orthorhombic Na$_3$CmO$_4$ in Fmmm | r2SCAN | E_above_hull 0.0 meV per atom | E$_{coh}$ per atom 4.40 eV per atom | electronic density of states at the Fermi level N(E$_F$) 0.04 per eV per atom | bare electronic specific heat coefficient γ 0.11 ×10⁻⁴ k_B/K per atom | calculated density 6.04 g/cm^3 | total magnetic moment 5 μB per formula unit
tetragonal Ag$_3$Zn$_2$ in I4/mmm | r2SCAN | E_above_hull 14 meV per atom | E$_{coh}$ per atom 2.34 eV per atom | electronic density of states at the Fermi level N(E$_F$) 0.26 per eV per atom | bare electronic specific heat coefficient γ 3.05 mJ/(mol K²) | calculated density 9.50 g/cm^3
rhombohedral MgAl$_{10}$O$_{16}$ in R3m | r2SCAN | isochoric molar heat capacity at 50 K 14 J/(mol K) | isochoric molar heat capacity at 100 K 86 J/(mol K) | isochoric molar heat capacity at 200 K 289 J/(mol K) | isochoric molar heat capacity at 298 K 429 J/(mol K) | isochoric molar heat capacity at 600 K 594 J/(mol K) | isochoric molar heat capacity at 1000 K 643 J/(mol K)
cubic CaLaIr$_4$ in F$\bar{4}$3m | r2SCAN | E_above_hull 8 meV per atom | E$_{coh}$ per atom 6.41 eV per atom | electronic density of states at the Fermi level N(E$_F$) 1.06 per eV per atom | bare electronic specific heat coefficient γ 15.00 mJ/(mol K²) | calculated density 14.19 g/cm^3 | energy of formation including the spin-orbit interaction -0.659 eV per atom
hcp Ru | PBEsol+DMFT | electronic specific-heat coefficient γ 2.169 mJ/(mol K²); vs experimental value: Sommerfeld coefficient = 2.8 mJ/(mol K²) (A3)
rhombohedral SrAl$_2$Sb$_2$ in R$\bar{3}$m | r2SCAN+rVV10 | entropy of lattice vibrations at 50 K 25.5 J/(mol K) | entropy of lattice vibrations at 100 K 69.0 J/(mol K) | entropy of lattice vibrations at 200 K 135.0 J/(mol K) | entropy of lattice vibrations at 298 K 180.0 J/(mol K) | entropy of lattice vibrations at 600 K 264.0 J/(mol K) | entropy of lattice vibrations at 1000 K 327.0 J/(mol K)
tetragonal Ca$_5$MgGa$_4$ in P4/mmm | r2SCAN | E_above_hull 59 meV per atom | E$_{coh}$ per atom 2.75 eV per atom | electronic density of states at the Fermi level N(E$_F$) 0.48 per eV per atom | bare electronic specific heat coefficient γ 11.3 mJ/(mol K²) | calculated density 3.27 g/cm^3
tetragonal SrNi$_2$Sn$_2$ in I4/mmm | PBEsol+DMFT | electronic specific-heat coefficient γ 9.490 mJ/(mol K²)
hexagonal TiNb$_2$Zn$_6$ in P6/mmm | r2SCAN | E_above_hull 115 meV per atom | E$_{coh}$ per atom 3.07 eV per atom | electronic density of states at the Fermi level N(E$_F$) 0.42 per eV per atom | bare electronic specific heat coefficient γ 9.00 mJ/(mol K²) | calculated density 7.63 g/cm^3
cubic WN in Pm$\bar{3}$m | r2SCAN | E_above_hull 0.0 meV per atom | E$_{coh}$ per atom 6.86 eV per atom | electronic density of states at the Fermi level N(E$_F$) 0.26 per eV per atom | bare electronic specific heat coefficient γ 1.22 mJ/(mol K²) | calculated density 14.29 g/cm^3 | energy of formation including the spin-orbit interaction -0.457 eV per atom; vs experimental value: WN (hexagonal, P-6m2): density = 15940 kg/m³; WN (δ, WC-type, P-6m2): formation enthalpy = -24.5 kJ/mol (298 K)
orthorhombic Rh$_6$Zn$_5$Sn in Cmmm | r2SCAN | E_above_hull 0.0 meV per atom | E$_{coh}$ per atom 4.11 eV per atom | electronic density of states at the Fermi level N(E$_F$) 0.34 per eV per atom | bare electronic specific heat coefficient γ 9.6 mJ/(mol K²) | calculated density 10.64 g/cm^3 | energy of formation including the spin-orbit interaction -0.498 eV per atom
alpha-ZrSi in Pnma | r2SCAN | average atomic volume at 300 K 17.82 Å³ per atom | crystal density (300 K) 5.56 g/cm^3 | bulk modulus without zero-point or thermal effects 148 GPa | volumetric elastic modulus at 0 K 146 GPa | volumetric elastic modulus at 300 K 144 GPa | constant-pressure heat capacity at 300 K 44.6 J/(mol K); vs experimental value: volume = 17.41 Å³/atom (diffraction), density = 5.56 g/cm³ (B27 orthorhombic)
hexagonal diamond Si | PBEsol | linear CTE α$_{avg}$ (300 K) 1.917 10⁻⁶/K | mode-averaged Grüneisen parameter at T = 300 K 0.326 | C$_p$ at 300 K 20.00 J/(mol K) | third-law entropy at 298.15 K 19.89 J/(mol K); vs experimental value: Si (Fd-3m): Grüneisen parameter = 0.44 (single crystal, 300 K), standard entropy = 18.83 J/(mol K) (298.15 K); Si (fcc, Fd-3m): heat capacity = 19.7 J/(mol K) (293 K); Si (phase not stated): linear thermal expansion coefficient = 2.6 10⁻⁶/K (substrate, simulation input)
monoclinic La$_3$Cu$_4$Zn$_2$ in C2/m | r2SCAN | E_above_hull 16 meV per atom | E$_{coh}$ per atom 3.62 eV per atom | electronic density of states at the Fermi level N(E$_F$) 0.66 per eV per atom | bare electronic specific heat coefficient γ 13.95 mJ/(mol K²) | calculated density 6.93 g/cm^3
hexagonal Ba$_4$Au$_9$In$_{13}$ in P$\bar{6}$m2 | r2SCAN | E_above_hull 0.0 meV per atom | E$_{coh}$ per atom 3.28 eV per atom | electronic density of states at the Fermi level N(E$_F$) 0.41 per eV per atom | bare electronic specific heat coefficient γ 25.0 mJ/(mol K²) | calculated density 9.67 g/cm^3 | energy of formation including the spin-orbit interaction -0.594 eV per atom
orthorhombic Ca$_2$PbO$_4$ in Pbam | r2SCAN | entropy of lattice vibrations at 50 K 9.1 J/(mol K) | entropy of lattice vibrations at 100 K 35.7 J/(mol K) | entropy of lattice vibrations at 200 K 98.0 J/(mol K) | entropy of lattice vibrations at 298 K 151.2 J/(mol K) | entropy of lattice vibrations at 600 K 261.1 J/(mol K) | entropy of lattice vibrations at 1000 K 347.2 J/(mol K)
Fe3CoN4 in P-43m, +1.5% biaxial strain in the (001) plane | PBEsol+DMFT | electronic specific-heat coefficient γ 13.992 mJ/(mol K²)
Co3Pt in Pm-3m | PBEsol+DMFT | electronic specific-heat coefficient γ 80.76 mJ/(mol K²)
Tl2UZr2Se6 in C2/m | r2SCAN+rVV10 | E_above_hull 39 meV per atom | E$_{coh}$ per atom 4.81 eV per atom | electronic density of states at the Fermi level N(E$_F$) 0.37 per eV per atom | bare electronic specific heat coefficient γ 9.7 mJ/(mol K²) | calculated density 6.90 g/cm^3 | energy of formation including the spin-orbit interaction -1.247 eV per atom
W5RuPt4 in P4/mmm | r2SCAN | E_above_hull 90 meV per atom | E$_{coh}$ per atom 7.03 eV per atom | electronic density of states at the Fermi level N(E$_F$) 0.56 per eV per atom | bare electronic specific heat coefficient γ 13.3 mJ/(mol K²) | calculated density 19.71 g/cm^3 | energy of formation including the spin-orbit interaction -0.129 eV per atom
monoclinic Rb$_2$Tl$_2$Te$_3$ in C2/m | r2SCAN+rVV10 | E_above_hull 59 meV per atom | E$_{coh}$ per atom 2.66 eV per atom | electronic density of states at the Fermi level N(E$_F$) 0.02 per eV per atom | bare electronic specific heat coefficient γ 0.35 mJ/(mol K²) | calculated density 5.30 g/cm^3 | energy of formation including the spin-orbit interaction -0.665 eV per atom
monoclinic Ta$_4$Mo$_3$ in C2/m, (100) face, 5.1 Å thick | PBEsol+DMFT | electronic specific-heat coefficient γ 19.047 mJ/(mol K²)
hexagonal CaAg$_3$Al in P6$_3$/mmc | r2SCAN | E_above_hull 91 meV per atom | E$_{coh}$ per atom 3.02 eV per atom | electronic density of states at the Fermi level N(E$_F$) 0.41 per eV per atom | bare electronic specific heat coefficient γ 4.80 mJ/(mol K²) | calculated density 6.19 g/cm^3
epsilon-FeSi | PET-OMAD-S (machine-learned potential) | lowest zone-center optical phonon frequency (negative if imaginary) 199.7 cm^-1 | linear CTE α$_{avg}$ (300 K) 7.895 10⁻⁶/K | mode-averaged Grüneisen parameter at T = 300 K 1.558 | C$_p$ at 300 K 42.40 J/(mol K) | third-law entropy at 298.15 K 39.68 J/(mol K); vs experimental value: linear thermal expansion coefficient = 13 10⁻⁶/K (298 K), heat capacity = 11.4 cal/(mol K) (298 K), standard entropy = 11 cal/(mol K) (298 K)
hexagonal YZr$_2$Zn$_6$ in P6/mmm | r2SCAN | E_above_hull 39 meV per atom | E$_{coh}$ per atom 3.07 eV per atom | electronic density of states at the Fermi level N(E$_F$) 0.47 per eV per atom | bare electronic specific heat coefficient γ 10.08 mJ/(mol K²) | calculated density 6.86 g/cm^3
orthorhombic NbV$_4$Ga in Cmmm | r2SCAN | E_above_hull 95 meV per atom | E$_{coh}$ per atom 4.77 eV per atom | electronic density of states at the Fermi level N(E$_F$) 0.88 per eV per atom | bare electronic specific heat coefficient γ 12.42 mJ/(mol K²) | calculated density 6.93 g/cm^3
tetragonal Ta$_4$Nb$_3$Zn in P4/mmm | r2SCAN | E_above_hull 54 meV per atom | E$_{coh}$ per atom 6.57 eV per atom | electronic density of states at the Fermi level N(E$_F$) 1.12 per eV per atom | bare electronic specific heat coefficient γ 21.20 mJ/(mol K²) | calculated density 12.68 g/cm^3 | energy of formation including the spin-orbit interaction 0.000 eV per atom
hexagonal LaCu$_2$ in P6/mmm | r2SCAN | constant-pressure heat capacity at 300 K 75.3 J/(mol K) | heat capacity per unit mass at 300 K 0.283 J/(g K) | electronic heat capacity 1.2 J/(mol K)
orthorhombic MnCo$_5$ in Cmmm | r2SCAN | E_above_hull 76 meV per atom | E$_{coh}$ per atom 4.48 eV per atom | electronic density of states at the Fermi level N(E$_F$) 0.67 per eV per atom | bare electronic specific heat coefficient γ 9.54 mJ/(mol K²) | calculated density 8.55 g/cm^3
hexagonal HfSe in P6$_3$/mmc | r2SCAN | E_above_hull 135 meV per atom | E$_{coh}$ per atom 5.64 eV per atom | electronic density of states at the Fermi level N(E$_F$) 0.28 per eV per atom | bare electronic specific heat coefficient γ 1.30 mJ/(mol K²) | calculated density 11.14 g/cm^3 | energy of formation including the spin-orbit interaction -1.193 eV per atom
IrRhCoAl3 in P4mm | PBEsol+DMFT | electronic specific-heat coefficient γ 6.498 mJ/(mol K²)
monoclinic Zr$_2$TiNi$_2$Pd$_2$As$_4$ in Pm | r2SCAN | E_above_hull 42 meV per atom | E$_{coh}$ per atom 4.92 eV per atom | electronic density of states at the Fermi level N(E$_F$) 0.16 per eV per atom | bare electronic specific heat coefficient γ 4.1 mJ/(mol K²) | calculated density 7.87 g/cm^3